DFT results

| compound | space group | system | functional | result | measured |
|---|---|---|---|---|---|
| TaMo3Se2S6 | Pmm2 | - | r2SCAN+rVV10 | ΔE$_{hull}$ 3 meV/atom; crystal binding energy relative to isolated atoms 5.17 eV atom⁻¹; N(E$_F$) 0.21 per eV per atom; unrenormalised electronic heat capacity coefficient 6.1 mJ/(mol K²); D$_{calc}$ 5.97 g/cm3; SOC-corrected formation energy -0.982 eV atom⁻¹ | - |
| ScPd$_2$InGa$_2$ | P$\bar{3}$m1 | - | PBEsol+DMFT | electronic heat capacity coefficient 6.594 mJ/(mol K²) | - |
| Ta$_5$Rh | P4/mmm | - | PBEsol+DMFT | electronic heat capacity coefficient 12.450 mJ/(mol K²) | - |
| V$_2$WSi$_6$ | C222 | -2% uniaxial strain parallel to [001] | PBEsol+DMFT | electronic heat capacity coefficient 10.359 mJ/(mol K²) | - |
| Rb2Cd2USe4 | #12 | - | r2SCAN+rVV10 | ΔE$_{hull}$ 79 meV/atom; crystal binding energy relative to isolated atoms 3.49 eV atom⁻¹; N(E$_F$) 0.03 per eV per atom; unrenormalised electronic heat capacity coefficient 0.63 mJ/(mol K²); D$_{calc}$ 5.85 g/cm3; SOC-corrected formation energy -1.143 eV atom⁻¹ | - |
| MgZnTe$_2$ | Pmn2$_1$ | - | r2SCAN+rVV10, harmonic | ω$_{max}$ (r2SCAN) 286 cm⁻¹; r²SCAN-calculated S$_{vib}$ at 298 K 157.6 J/(mol K); wavenumber of the largest imaginary mode at the r²SCAN level (written as negative, 0 if absent) 0 cm⁻¹; square root of the one-axis MSD of zinc atoms at 0 K from vdW-corrected r²SCAN 0.05105 angstrom; zinc phonon band centre ω$_{av}$ (r2SCAN) 134 cm⁻¹; r²SCAN average force constant of zinc 81 N/m | - |
| Li$_{13}$In$_3$ | Fd$\bar{3}$m | - | DFT-r2SCAN | ΔE$_{hull}$ 0.0 meV/atom; crystal binding energy relative to isolated atoms 1.98 eV atom⁻¹; N(E$_F$) 0.15 per eV per atom; unrenormalised electronic heat capacity coefficient 5.6 mJ/(mol K²); D$_{calc}$ 2.46 g/cm3 | - |
| RbGdW$_2$O$_8$ | C2/c | - | DFT-r2SCAN | heat capacity C$_v$ at 50 K 49 J/(mol K); heat capacity C$_v$ at 100 K 110 J/(mol K); heat capacity C$_v$ at 200 K 186 J/(mol K); heat capacity C$_v$ at 298 K 227 J/(mol K); heat capacity C$_v$ at 600 K 275 J/(mol K); heat capacity C$_v$ at 1000 K 289 J/(mol K) | - |
| orthorhombic-I HfO$_2$ | - | - | DFT-r2SCAN | vibrational entropy at 50 K 3.0 J/(mol K); vibrational entropy at 100 K 12.9 J/(mol K); vibrational entropy at 200 K 35.4 J/(mol K); vibrational entropy at 298 K 55.5 J/(mol K); vibrational entropy at 600 K 100.2 J/(mol K); vibrational entropy at 1000 K 136.5 J/(mol K) | HfO2 (hafnia): standard entropy = 14.18 cal/(mol K) (298.15 K) |
| La$_3$(BO$_3$)S$_3$ | P$\bar{1}$ | - | DFT-r2SCAN | vibrational entropy at 50 K 23 J/(mol K); vibrational entropy at 100 K 80 J/(mol K); vibrational entropy at 200 K 183 J/(mol K); vibrational entropy at 298 K 258 J/(mol K); vibrational entropy at 600 K 410 J/(mol K); vibrational entropy at 1000 K 530 J/(mol K) | - |
| antiperovskite Ca$_3$SbN | - | temperature: 300 | PET-OMAD, anharmonic (SCPH), at 300 K, on a structure that the potential relaxed and DFT didn't | SCPH atomic volume at 300 K using a machine learning interatomic potential 22.46 A^3/atom; lattice vibrational entropy at T = 300 K (SCPH, ML force field) 152.0 J/(mol K) | volume = 22.87 Å³/atom (diffraction) |
| VN | P6$_3$/mmc | double counting: fixed, bands: pbesol, kelvin: 600 | PBEsol+DMFT at 600 K with a fixed double counting, paramagnetic | DMFT bandgap E$_g$ in the PM phase 0.0 eV; effective mass enhancement from dynamical mean-field theory 1.31; Sommerfeld coefficient γ per formula unit from DMFT 4.3 mJ/(mol K²); maximum persistent local magnetic moment along one axis in the paramagnetic state (DMFT) 0.22 μB; largest instantaneous local magnetic moment along one axis from DMFT 1.75 μB | VN (B1, Fm-3m): Sommerfeld coefficient = 8.6 mJ/(mol K²) (low-temperature specific heat); VN (NaCl type, Fm-3m): band gap = 0 eV (a metal, no gap) |